Q: What does r2SCAN give for CaAuAs (#194)?
A: The real part of the dielectric function at 633 nm is 21 and the imaginary relative permittivity (2nk) at 633 nm is 19.

Q: What does r2SCAN give for Mn$_{2}$CdSi (#123)?
A: The density of electronic states g(E) within roughly 0.2 eV on either side of the Fermi level is 0.509 states/eV per atom, the average band velocity magnitude at E$_{F}$ is 4.018 10⁵ m/s, the near-E$_{F}$ spin polarization is -15.29 % and the maximum site-projected spin moment is 2.974 Bohr magnetons.

Task: estimate the r²SCAN+rVV10 result for rhombohedral germanium monotelluride (NM calculation).
Answer: average volume per atom 27.2 A^3/atom
Experiment gives GeTe (Fm-3m) a volume of 27.27 Å³/atom (diffraction).

Task: estimate the LDA result for VTa$_{3}$CN$_{3}$ (#156).
Answer: density of electronic states g(E) within roughly 0.2 eV on either side of the Fermi level 0.414 states/eV per atom